First-principles data

[r2SCAN+rVV10] CsPbCl3 (R-3c): V/N = 34.8 Å^3/atom; vs measured: CsPbCl3 (Pm-3m): volume = 35.22 Å³/atom (diffraction)
[r2SCAN+rVV10] trigonal TlC8F (P3, no. 143), without spin polarization: V/N = 11.9 Å^3/atom
[r²SCAN] orthorhombic InOBr (indium oxybromide) (Pmmn, no. 59): optical permittivity ε_opt = 3.85
[HSE] orthorhombic RbGeI3 (rubidium germanium iodide) (Pna21, no. 33): computed smallest direct gap = 1.96 eV
[r²SCAN] RbMg2As2H (P3m1): net magnetic moment μ = 0.00 μ_B/atom
[r²SCAN] cubic LiSnBi (F-43m, no. 216), wavelength: 250, thickness: 10: smallest principal plasma frequency ħω_p = 2.50 eV, ratio of the second-largest to the largest principal plasma energy = 1, optical transmission window width above the lowest-energy plasmon = 0.23 eV, optical reflectance for 250 nm light = 9 %, Q_LSP (−ε′/ε″) at 250 nm = 0.00, CIELAB L* = 98
[r²SCAN] cubic CaCo3C (Pm-3m, no. 221): formation energy per atom = 0.22 eV per atom
[LDA] cubic LiRuAl2 (Fm-3m, no. 225), keeping the LiRuGa2 lattice: density of states within about 0.2 eV of the Fermi energy = 0.370 states/eV per atom, ⟨vF⟩ = 7.509 10⁵ m/s
[r2SCAN+rVV10] orthorhombic OsTe2 (osmium ditelluride) (Pnnm, no. 58): V/N = 23.0 Å^3/atom; vs measured: OsTe2 (Pa-3): volume = 21.81 Å³/atom (diffraction)
[r2SCAN+rVV10] Ni3In2Pb (P6/mmm): net magnetic moment μ = 0.00 μ_B/atom
[PBE+D4] hexagonal indium nitride, +0.5% uniaxial deformation along [0001]: strain energy per atom = 0.174 meV atom⁻¹, stress along the uniaxial loading direction (positive for tension) = 0.864 GPa
[r2SCAN+rVV10] cubic PbI2 (lead(II) iodide) (Pn-3m, no. 224): computed band-gap energy = 1.05 eV; vs measured: PbI2 (P-3m1): band gap = 2.6 eV (300 K)
[PET-OMat-S+D3(BJ) (machine-learned potential)] monoclinic SnSSe (Cm, no. 8), two-dimensional structure, thickness of 2 layers: cleaving energy = 0.35 J/m²
[GGA-PBEsol] tetragonal TiSiC2 (P-4m2, no. 115): effective mass of electrons = 0.50 m₀
[GGA-PBE] trigonal ordered ReSe0.75Te1.25 (P3m1, no. 156): density of states within about 0.4 eV of the Fermi energy = 0.745 states/eV per atom, DOS spin polarization near EF = 25.04 %, largest local magnetic moment (spin contribution) = 0.724 μB
[GGA-PBE] rhombohedral Cs3MoF6 (R-3m, no. 166): V/N = 39.9 Å^3/atom
[r2SCAN+rVV10] tetragonal RbCl5 (I4/mmm, no. 139): net magnetic moment μ = 0.00 μ_B/atom
[r²SCAN] RbCd2P3 (Imm2): net magnetic moment μ = 0.00 μ_B/atom
[r²SCAN] CaFeVO5 (P-1): mass density = 3.87 g/cm3, energy above the convex hull of competing phases = 29 meV atom⁻¹, E_coh per atom = 5.77 eV per atom
[r2SCAN+rVV10] tetragonal Li2SrSnS4 (I-42m, no. 121): mass density = 3.28 g/cm3, E_coh per atom = 4.06 eV per atom; vs measured: density = 3.296 g/cm³ (tetragonal, calculated from X-ray cell)
[LAK] α-cristobalite silica, (100) surface, 10.2 Å thick film: computed minimum vertical band gap = 2.627 eV; vs measured: bulk SiO2 (P42/mnm): optical gap = 8.75 eV (single crystal, 290 K, optical absorption threshold)
[PBE+SOC] zinc-blende aluminum antimonide, (001) biaxial strain, ε∥ = +4.5%, ε⊥ = 0: computed minimum vertical band gap = 0.323 eV; vs measured: unstrained AlSb (F-43m): smallest direct gap = 2.2 eV (Gamma-point gap)
[r²SCAN] cubic TiTaMo2 (Fm-3m, no. 225): length of lattice vector a = 6.375 angstrom, mass density = 10.79 g/cm3, average nearest-neighbor distance = 2.760 angstrom
[r²SCAN] CsCl-type ScRu, +1% biaxial strain parallel to (001): density of states within about 0.2 eV of the Fermi energy = 0.812 states/eV per atom, ⟨vF⟩ = 5.770 10⁵ m/s, isotropically averaged Drude plasma energy = 7.528 eV, free-carrier plasma energy in the ab plane = 7.502 eV, intraband plasma frequency ωp (E ∥ c) = 7.579 eV, mean ρ0 × λ over crystal directions = 6.560 10⁻¹⁶ Ω m²
[r²SCAN] cubic Gd4PtGa12 (Im-3m, no. 229): net magnetic moment μ = 0.00 μ_B/atom
[r²SCAN] tetragonal KBe2PS (I4mm, no. 107): V/N = 17.7 Å^3/atom
[GGA-PBE] rhombohedral Ge2AsS2 (R3m, no. 160): mass density = 4.33 g/cm3, energy above the convex hull of competing phases = 63 meV atom⁻¹, E_coh per atom = 3.48 eV per atom
[HSE06 with spin-orbit coupling] monoclinic Bi2CdHfO6 (Pc, no. 7): CB-edge spin splitting Δc from HSE06 = 12 meV, HSE06 Rashba coefficient αR at the CBM = 0.28 eV Å, uniaxial spin fraction at the CB edge (HSE06) = 56 %, HSE06-calculated overall uniaxial share of spin polarisation at the conduction band edge = 54 %
[GGA-PBE] ZrSiSb (P4/nmm): net magnetic moment μ = 0.00 μ_B/atom
[r²SCAN] RbNbO3 (Pm-3m): mass density = 5.70 g/cm3, energy above the convex hull of competing phases = 52 meV atom⁻¹, E_coh per atom = 5.82 eV per atom
[r²SCAN] hexagonal ThOF2 (thorium oxyfluoride) (P63/mmc, no. 194): mass density = 9.14 g/cm3, energy above the convex hull of competing phases = -3 meV atom⁻¹, E_coh per atom = 6.98 eV per atom; vs measured: ThOF2 (phase not stated): density = 9.1 g/cm³
[r²SCAN] Cr2S (Fm-3m): formation energy per atom = -0.23 eV per atom